Calculated properties

In experiments on Sn4Au (η, PtSn4 type, Aea2), the density is 9.2 g/cm³. In experiments on Sn4Au (Aea2), the volume is 24.84 Å³/atom (diffraction). Within r²SCAN, η-Sn4Au (Ccce) is found to have a volume V at room temperature of 25.96 Å^3/atom, a theoretical density at a temperature of 300 K of 8.60 g/cc, a bulk modulus without zero-point or thermal effects of 61 GPa, a modulus of hydrostatic compression at a temperature of 0 K of 60 GPa, a modulus of hydrostatic compression at a temperature of 300 K of 55 GPa and a constant-pressure heat capacity at room temperature of 129.0 J/(mol K).
Mo4UNa4O16 (I4_1/a) was studied in r²SCAN+U, where its CV at 50 K equals 102 J/(mol K), its CV at 100 K equals 248 J/(mol K), its CV at 200 K equals 403 J/(mol K), its CV at 298 K equals 480 J/(mol K), its CV at 600 K equals 572 J/(mol K) and its CV at 1000 K equals 602 J/(mol K).
Within r²SCAN, CuCr2S4 (Fd-3m) is found to have a CV at 50 K of 24.5 J/(mol K), a CV at 100 K of 77.7 J/(mol K), a CV at 200 K of 135.8 J/(mol K), a CV at 298 K of 155.4 J/(mol K), a CV at 600 K of 169.4 J/(mol K) and a CV at 1000 K of 172.9 J/(mol K).
Within r²SCAN, VFe3Co2 (C2/m) is found to have an energy above hull (E_hull) of 85 meV per atom, a cohesive energy per atom of 4.79 eV atom⁻¹, a total DOS at the Fermi energy of 0.57 per eV per atom, an unenhanced Sommerfeld coefficient γ of 8.04 mJ/(mol K²) and a density of 7.97 g/cc.
A (010) slab of Co4IrRu (Amm2) (t_film = 3.9 Å) was studied in PBEsol+DMFT, where its electronic specific heat coefficient Cel/T equals 139.68 mJ/(mol K²).
Within r²SCAN, PrAl3B4O12 (C2/c) is found to have a vibrational contribution to the entropy at 50 K of 8 J/(mol K), a vibrational contribution to the entropy at 100 K of 42 J/(mol K), a vibrational contribution to the entropy at 200 K of 138 J/(mol K), a vibrational contribution to the entropy at 298 K of 238 J/(mol K), a vibrational contribution to the entropy at 600 K of 488 J/(mol K) and a vibrational contribution to the entropy at 1000 K of 714 J/(mol K).
Within r²SCAN+rVV10, CuH2Se2O6 (P2_1/c) is found to have a CV at 50 K of 41 J/(mol K), a CV at 100 K of 85 J/(mol K), a CV at 200 K of 143 J/(mol K), a CV at 298 K of 179 J/(mol K), a CV at 600 K of 229 J/(mol K) and a CV at 1000 K of 250 J/(mol K).
tetragonal AuCsI3 perovskite (I4/mmm) was studied in r²SCAN+rVV10, where its CV at 50 K equals 91.5 J/(mol K), its CV at 100 K equals 112.5 J/(mol K), its CV at 200 K equals 121.0 J/(mol K), its CV at 298 K equals 123.0 J/(mol K), its CV at 600 K equals 124.5 J/(mol K) and its CV at 1000 K equals 124.5 J/(mol K).
As measured, SnO2 (P42/mnm) has a heat capacity of 51.93 J/(mol K) (289.4 K). Within r²SCAN, rutile SnO2 is found to have a CV at 50 K of 6.3 J/(mol K), a CV at 100 K of 21.0 J/(mol K), a CV at 200 K of 42.6 J/(mol K), a CV at 298 K of 55.2 J/(mol K), a CV at 600 K of 68.7 J/(mol K) and a CV at 1000 K of 72.6 J/(mol K).
AlGaPdNi (F-43m) was studied in r²SCAN, where its energy above hull (E_hull) equals 93 meV per atom, its cohesive energy per atom equals 4.37 eV atom⁻¹, its total DOS at the Fermi energy equals 0.36 per eV per atom, its unenhanced Sommerfeld coefficient γ equals 3.40 mJ/(mol K²) and its density equals 8.27 g/cc.
Within PBEsol+DMFT, Co3Nb2Ge (P6_3/mmc) is found to have an electronic specific heat coefficient Cel/T of 20.526 mJ/(mol K²).
AgPtMg3 (Cmcm) was studied in r²SCAN, where its energy above hull (E_hull) equals 47 meV per atom, its cohesive energy per atom equals 3.22 eV atom⁻¹, its total DOS at the Fermi energy equals 0.31 per eV per atom, its unenhanced Sommerfeld coefficient γ equals 3.65 mJ/(mol K²), its density equals 7.11 g/cc and its formation energy with SOC equals -0.464 eV atom⁻¹.
Within PBEsol+DMFT, TiAg2 (P4/nmm) is found to have an electronic specific heat coefficient Cel/T of 5.040 mJ/(mol K²).
UYPo4 (Imm2) was studied in r²SCAN+rVV10, where its energy above hull (E_hull) equals 13 meV per atom, its cohesive energy per atom equals 4.28 eV atom⁻¹, its total DOS at the Fermi energy equals 0.52 per eV per atom, its unenhanced Sommerfeld coefficient γ equals 7.38 mJ/(mol K²), its density equals 9.63 g/cc and its formation energy with SOC equals -0.822 eV atom⁻¹.
BiAl2SbO8 (Cmmm) was studied in GGA-PBEsol, where its lowest optical phonon frequency at Γ (imaginary shown as negative) equals 99.62 cm-1, its mean linear thermal expansivity at room temperature equals 4.821 ppm/°C, its Grüneisen γ(300 K) equals 1.022, its Cp(300 K) equals 216.5 J/(mol K) and its entropy at 298.15 K equals 187.2 J/(mol K).
Fe2Dy2Si2C (C2/m) was studied in r²SCAN, where its CV at 50 K equals 31.5 J/(mol K), its CV at 100 K equals 77.7 J/(mol K), its CV at 200 K equals 128.1 J/(mol K), its CV at 298 K equals 148.4 J/(mol K), its CV at 600 K equals 166.6 J/(mol K) and its CV at 1000 K equals 171.5 J/(mol K).
Within r²SCAN, Y5S4 (R-3m) is found to have an energy above hull (E_hull) of 24 meV per atom, a cohesive energy per atom of 5.60 eV atom⁻¹, a total DOS at the Fermi energy of 0.52 per eV per atom, an unenhanced Sommerfeld coefficient γ of 11.07 mJ/(mol K²) and a density of 4.63 g/cc.
TeS (P1) was studied in r²SCAN+rVV10, where its vibrational contribution to the entropy at 50 K equals 14.8 J/(mol K), its vibrational contribution to the entropy at 100 K equals 33.8 J/(mol K), its vibrational contribution to the entropy at 200 K equals 61.0 J/(mol K), its vibrational contribution to the entropy at 298 K equals 79.0 J/(mol K), its vibrational contribution to the entropy at 600 K equals 112.8 J/(mol K) and its vibrational contribution to the entropy at 1000 K equals 138.0 J/(mol K).
GaFe2Ba3O9 (P-3m1) was studied in r²SCAN+U, where its energy above hull (E_hull) equals 94 meV per atom, its total DOS at the Fermi energy equals 0.32 per eV per atom, its unenhanced Sommerfeld coefficient γ equals 11.2 mJ/(mol K²) and its density equals 6.57 g/cc.
VWHfTe6 (P3m1) was studied in PBEsol+DMFT, where its electronic specific heat coefficient Cel/T equals 23.022 mJ/(mol K²).
Within r²SCAN+rVV10, amorphous Nb40Hf30La20Ti10 oxide (remark: a learned potential made the glass) is found to have a phonon entropy Sph (T = 300 K) of 2.47 k_B per atom and an E_ZPE of 67.6 meV per atom.
SnBaTe2 (P2_1/c) was studied in r²SCAN+rVV10, where its CV at 50 K equals 61.2 J/(mol K), its CV at 100 K equals 86.4 J/(mol K), its CV at 200 K equals 96.0 J/(mol K), its CV at 298 K equals 98.0 J/(mol K), its CV at 600 K equals 99.2 J/(mol K) and its CV at 1000 K equals 99.6 J/(mol K).
AlNi4Y2Si3 (P-4m2) was studied in PBEsol+DMFT, where its electronic specific heat coefficient Cel/T equals 14.67 mJ/(mol K²).
The (100) surface of ScNiP (Pnma) (9.4 Å film) was studied in PBEsol+DMFT, where its electronic specific heat coefficient Cel/T equals 3.120 mJ/(mol K²).
Mn22SiC6 (Fm-3m) was studied in r²SCAN, where its energy above hull (E_hull) equals 86 meV per atom, its cohesive energy per atom equals 4.20 eV atom⁻¹, its total DOS at the Fermi energy equals 0.70 per eV per atom, its unenhanced Sommerfeld coefficient γ equals 47.6 mJ/(mol K²) and its density equals 7.11 g/cc.
Within PBEsol+DMFT, Co3PtNi2 (I41/amd) (+1.2% biaxial strain in the (001) plane) is found to have an electronic specific heat coefficient Cel/T of 142.62 mJ/(mol K²).
Within r²SCAN, quasi-harmonic to first order, at constant pressure, with the electrons' part, if any, NiP (Fm-3m) is found to have a heat capacity at constant pressure at room temperature (r2SCAN) of 44.4 J/(mol K).
Within r²SCAN, Ti3AlN2 (P6_3/mmc) is found to have an energy above hull (E_hull) of 15 meV per atom, a cohesive energy per atom of 6.04 eV atom⁻¹, a total DOS at the Fermi energy of 0.50 per eV per atom, an unenhanced Sommerfeld coefficient γ of 7.08 mJ/(mol K²) and a density of 4.64 g/cc.
SnGa5Ca2 (Cmcm) was studied in r²SCAN, where its energy above hull (E_hull) equals 59 meV per atom, its cohesive energy per atom equals 3.13 eV atom⁻¹, its total DOS at the Fermi energy equals 0.31 per eV per atom, its unenhanced Sommerfeld coefficient γ equals 5.76 mJ/(mol K²), its density equals 5.15 g/cc and its formation energy with SOC equals -0.429 eV atom⁻¹.
SnAuCu6 (P-6m2) was studied in r²SCAN, where its energy above hull (E_hull) equals 32 meV per atom, its cohesive energy per atom equals 3.76 eV atom⁻¹, its total DOS at the Fermi energy equals 0.31 per eV per atom, its unenhanced Sommerfeld coefficient γ equals 5.84 mJ/(mol K²), its density equals 10.73 g/cc and its formation energy with SOC equals -0.005 eV atom⁻¹.
Within r²SCAN, harmonic, MgCu12Ca3O16 (Fm-3) (element: Mg) is found to have an upper bound over lower bound of the lowest forbidden phonon frequency range (DFT-r2SCAN, 1 if there is none) of 1.06, a zero-point energy (r2SCAN) of 59.5 meV per atom, a vib. entropy (298 K, r2SCAN) of 637 J/(mol K), a mean vibration frequency of magnesium atoms with the r²SCAN meta-GGA of 211 cm-1, a mean force constant of Mg (r2SCAN) of 69 N/m and a r2SCAN rms vibrational amplitude of Mg per Cartesian direction at 0 K of 0.0595 angstrom.
Within r²SCAN, Sc3Ni8Ga4 (Fm-3m) is found to have an energy above hull (E_hull) of 19 meV per atom, a cohesive energy per atom of 4.58 eV atom⁻¹, a total DOS at the Fermi energy of 0.74 per eV per atom, an unenhanced Sommerfeld coefficient γ of 26.2 mJ/(mol K²) and a density of 7.31 g/cc.